Crystal; Symmetry; Case; Method; Result; experimental value
L12 CrPd3; -; -; MS0; "electronic density of states near the Fermi level (within about 0.4 eV) 1.037 states/eV per atom; largest on-site spin moment 3.351 μB"; -
orthorhombic MnAl6; -; -0.8% [010] uniaxial strain; r2SCAN-L; electronic density of states near the Fermi level (within about 0.4 eV) 0.328 states/eV per atom; -
Sn8Si7C; P1; Ga substituting for Si (site 7 of 7), 1 in 14; hybrid DFT (HSE06); electronic density of states near the Fermi level (within about 0.4 eV) 0.099 states/eV per atom; -
TiNi2Al3; P4/mmm, #123; manganese on the titanium site, 1-in-4 replacement; TASK; "electronic density of states near the Fermi level (within about 0.4 eV) 0.401 states/eV per atom; spin polarization near E_F -2.34 %; M_tot per cell 2.72 μB; largest on-site spin moment 3.665 μB"; -
fluorite-type bismuth tetroxide; -; -; optB88-vdW; "electronic density of states near the Fermi level (within about 0.4 eV) 0.631 states/eV per atom; E − E_rutile -0.86 meV/atom"; -
Ca2Cu3Ga2; C2/m, #12; tin on the gallium site, 1-in-8 replacement; optB88-vdW; electronic density of states near the Fermi level (within about 0.4 eV) 0.455 states/eV per atom; -
Ru4FeAl3; P4/mmm; -2.25% uniaxial strain along [001]; DFT (PBEsol); "electronic density of states near the Fermi level (within about 0.4 eV) 0.661 states/eV per atom; largest on-site spin moment 2.440 μB; E_strained − E_unstrained 5.613 meV/atom; uniaxial tensile stress (negative in compression) -5.993 GPa"; -
Ta2Al; I4_1/amd, #141; neutral tantalum monovacancy (next to 4 Al and 8 Ta), 24 atoms per supercell; BEEF-vdW; electronic density of states near the Fermi level (within about 0.4 eV) 0.601 states/eV per atom; -
Hf2TaSnS8; P3m1, #156; titanium on the hafnium site (site 2 of 2), 1-in-8 replacement; HSE06+D3(BJ); electronic density of states near the Fermi level (within about 0.4 eV) 0.158 states/eV per atom; -
Sb8Te3; C2/m, #12; iodine on the tellurium site (6-fold site), 1-in-9 replacement; OFR2; electronic density of states near the Fermi level (within about 0.4 eV) 0.333 states/eV per atom; -
Ni5AuSn6; R-3, #148; 12 GPa; DFT-LDA; electronic density of states near the Fermi level (within about 0.4 eV) 0.423 states/eV per atom; -
AuAl; P21/m; -; DFT (r2SCAN); electronic density of states near the Fermi level (within about 0.4 eV) 0.216 states/eV per atom; -
AlB2-type yttrium diboride; P6/mmm, #191; -; r2SCAN+rVV10; electronic density of states near the Fermi level (within about 0.4 eV) 0.286 states/eV per atom; -
FeRuGa; P1, #1; -; DFT (r2SCAN); "electronic density of states near the Fermi level (within about 0.4 eV) 0.718 states/eV per atom; spin polarization near E_F -11.35 %; largest on-site spin moment 2.763 μB"; -
niobium diselenide; P6_3mc, #186; -; r2SCAN+D3(BJ); electronic density of states near the Fermi level (within about 0.4 eV) 0.720 states/eV per atom; -
molybdenum diphosphide; Cmc2_1, #36; antimony on the phosphorus site (4-fold site), 1-in-24 replacement; DFT (PBEsol); electronic density of states near the Fermi level (within about 0.4 eV) 0.184 states/eV per atom; -
LiPd2Au9; P-3m1; -; hybrid DFT (HSE06); electronic density of states near the Fermi level (within about 0.4 eV) 0.255 states/eV per atom; -
Mo2Re2S3Te5; P3m1, #156; 1 GPa; hybrid DFT (HSE06); "electronic density of states near the Fermi level (within about 0.4 eV) 0.224 states/eV per atom; spin polarization near E_F 45.07 %; largest on-site spin moment 0.792 μB"; -
Mo6IrPt; Pm-3, #200; neutral iridium monovacancy, 32 atoms per supercell; DFT (r2SCAN); electronic density of states near the Fermi level (within about 0.4 eV) 0.960 states/eV per atom; -
TaPt6Pb; Amm2; +0.5% biaxial strain in the (100) plane; DFT (r2SCAN); "electronic density of states near the Fermi level (within about 0.4 eV) 0.494 states/eV per atom; E_strained − E_unstrained 0.542 meV/atom; half-trace of the in-plane stress tensor (compression negative) 1.078 GPa"; -
Sr2NiAuAl4; Pm, #6; -; DFT (r2SCAN); electronic density of states near the Fermi level (within about 0.4 eV) 0.436 states/eV per atom; -
Sc7Ni2Te2; Imm2, #44; under uniaxial strain of +3% in the [100] direction, other dimensions fixed; DFT (r2SCAN); "electronic density of states near the Fermi level (within about 0.4 eV) 0.875 states/eV per atom; E_strained − E_unstrained 7.670 meV/atom; uniaxial tensile stress (negative in compression) 3.600 GPa"; -
Ta2MoN3; Pmc2_1, #26; neutral nitrogen monovacancy (next to 2 Mo and 3 Ta), 24 atoms per supercell; DFT (r2SCAN); electronic density of states near the Fermi level (within about 0.4 eV) 0.387 states/eV per atom; -
AlB2-type MnB2; P6/mmm; +3.38% shear strain between [0001] and [11-20]; OFR2; "electronic density of states near the Fermi level (within about 0.4 eV) 0.209 states/eV per atom; largest on-site spin moment 2.508 μB; E_strained − E_unstrained 3.542 meV/atom; shear stress 4.353 GPa"; unstrained MnB2 (P6/mmm): ordered moment 2.6 μB (powder, for Mn, neutron diffraction)